Calculated properties

Calculations on a P(S) center (2-fold site) in GePtS2Se (space group C2/m) (12.5% P doping) with r2SCAN+rVV10 yield a cell length a of 14.36 angstrom, a b-axis lattice constant of 3.542 angstrom, a unit-cell edge length c of 9.391 angstrom, a ⟨d⟩ from the doped site to its 2 NNs of 2.314 angstrom and a change in cell volume per atom of -0.240 %. In experiments on CuS2Sb (Pnma), a = 6.018, b = 3.796, c = 14.495 Å (diffraction, on the paper's own axes). In experiments on unstrained CuS2Sb (chalcostibite, Pnma), the density is 4.95 g/cm³. Calculations on chalcostibite CuS2Sb (space group Pnma) (under uniaxial strain of -0.5% in the [001] direction) with r2SCAN yield a cell length a of 6.087 angstrom, a b-axis lattice constant of 3.798 angstrom, a unit-cell edge length c of 14.49 angstrom, a mass density of 4.947 g/cc, a mean NN distance of 2.328 angstrom and a distance from antimony to the closest atom in its first coordination shell of 2.441 angstrom. Calculations on Sc2SeTe (space group P-6m2) (under uniaxial strain of +4.5% in the [0001] direction) with r2SCAN yield a cell length a of 3.886 angstrom, a unit-cell edge length c of 7.124 angstrom, a mass density of 5.286 g/cc, a mean NN distance of 2.828 angstrom, a distance from selenium to the closest atom in its first coordination shell of 2.790 angstrom and a longest Se bond length in the first coordination shell of 2.790 angstrom. Calculations on BaCa3Pd8 (space group P3m1) with r2SCAN yield a cell length a of 5.480 angstrom and a unit-cell edge length c of 9.030 angstrom. Calculations on S4Sc3 (space group Cmmm) with r2SCAN yield a cell length a of 7.412 angstrom, a b-axis lattice constant of 10.26 angstrom, a unit-cell edge length c of 3.684 angstrom, a mass density of 3.120 g/cc and a mean NN distance of 2.574 angstrom. Calculations on Au2InSb (space group R-3m) with r2SCAN yield a cell length a of 4.182 angstrom, a unit-cell edge length c of 18.13 angstrom, a mass density of 11.44 g/cc and a mean NN distance of 2.848 angstrom. With r2SCAN, we obtain for Au6PdSn (space group P-6m2) a cell length a of 5.836 angstrom and a unit-cell edge length c of 4.817 angstrom. Experimentally, unstrained GaSe (hexagonal, P63/mmc) has a = 3.755, c = 15.94 Å and a density of 5.03 g/cm³. Calculations on beta-GaSe (space group P63/mmc) (+1.5% uniaxial strain along [1-100]) with r2SCAN+D3(BJ) yield a cell length a of 3.793 angstrom, a unit-cell edge length c of 16.07 angstrom, a mass density of 4.981 g/cc, a mean NN distance of 2.445 angstrom, a distance from selenium to the closest atom in its first coordination shell of 2.458 angstrom and a longest Se bond length in the first coordination shell of 2.470 angstrom.